{"compound": "cubic perovskite cesium tin chloride", "method": "r²SCAN+rVV10, corrected for spin-orbit coupling", "heat of formation [eV per atom]": -1.69}
{"compound": "YCsSiS4", "space_group": "P21, no. 4", "method": "r²SCAN+rVV10", "heat of formation [eV per atom]": -1.69}
{"compound": "La3AsOS2", "space_group": "C2/m", "method": "MACE-MPA-0+D3(BJ) (machine-learned potential)", "heat of formation [eV per atom]": -2.36}
{"compound": "GaMnZr2", "space_group": "P4/mmm, no. 123", "method": "r2SCAN", "heat of formation [eV per atom]": -0.31}
{"compound": "ordered Mg0.5Hg0.0625Cd0.1875Zn0.25S", "space_group": "I-4m2, no. 119", "method": "r²SCANh", "heat of formation [eV per atom]": -1.26}
{"compound": "AgBaAsO4", "space_group": "P-42c, no. 112", "method": "SevenNet-0+D3(BJ) (machine-learned potential)", "heat of formation [eV per atom]": -1.55}
{"compound": "Ru5NiNb4Ti2", "space_group": "I4/mmm, no. 139", "method": "PET-OMat-S (machine-learned potential)", "heat of formation [eV per atom]": -0.34}
{"compound": "In2B2Al3As7", "space_group": "R3m, no. 160", "method": "PBEsol", "heat of formation [eV per atom]": -0.01}
{"compound": "AlAu4Li", "space_group": "C2/m, no. 12", "method": "r2SCAN", "heat of formation [eV per atom]": -0.38}
{"compound": "CuIrAg", "space_group": "P4/nmm, no. 129", "method": "PET-OMat-S (machine-learned potential)", "heat of formation [eV per atom]": 0.26}
{"compound": "HfIn6S8", "space_group": "Fm-3m, no. 225", "method": "r²SCAN+rVV10", "heat of formation [eV per atom]": -0.79}
{"compound": "Zn3Mn4Ti2C3", "space_group": "C2/c, no. 15", "method": "r2SCAN", "heat of formation [eV per atom]": -0.29}
{"compound": "lithium borocarbide (LiBC)", "space_group": "P63/mmc, no. 194", "method": "r2SCAN", "heat of formation [eV per atom]": -0.49}
{"compound": "Ta2Co3Zn2", "space_group": "R-3m", "method": "r2SCAN", "heat of formation [eV per atom]": -0.08}
{"compound": "GaTiNi2", "space_group": "P63/mmc, no. 194", "method": "r2SCAN", "heat of formation [eV per atom]": -0.47, "expt.": "GaTiNi2 (Fm-3m): formation enthalpy = -170 kJ/mol (298 K, direct reaction calorimetry)"}
{"compound": "CuZrSi2", "space_group": "P4/nmm, no. 129", "method": "HSE06", "heat of formation [eV per atom]": -0.55}
{"compound": "BiAuCa", "space_group": "P63/mmc, no. 194", "method": "r²SCAN+D3(BJ)-ATM", "heat of formation [eV per atom]": -0.73}
{"compound": "Zr2UC3", "space_group": "C2/m, no. 12", "method": "r2SCAN", "heat of formation [eV per atom]": -0.77}
{"compound": "SnKCs2Br6", "space_group": "I4/m, no. 87", "method": "r²SCAN+rVV10", "heat of formation [eV per atom]": -1.53}
{"compound": "WAlInO6", "space_group": "P-31c, no. 163", "method": "BEEF-vdW", "heat of formation [eV per atom]": -2.24}
{"compound": "MnLiCsS2", "space_group": "I-4m2, no. 119", "method": "HSE06", "heat of formation [eV per atom]": -1.38}
{"compound": "InScTeS5", "space_group": "P1, no. 1", "method": "r2SCAN", "remark": "doubtful: it includes the strain energy of another functional's geometry", "heat of formation [eV per atom]": -0.81}
{"compound": "LiYb(CN2)2", "space_group": "Pbcn", "method": "r2SCAN", "heat of formation [eV per atom]": -0.75}
{"compound": "AlFe4Si3", "space_group": "Im-3m, no. 229", "method": "r2SCAN", "heat of formation [eV per atom]": -0.29}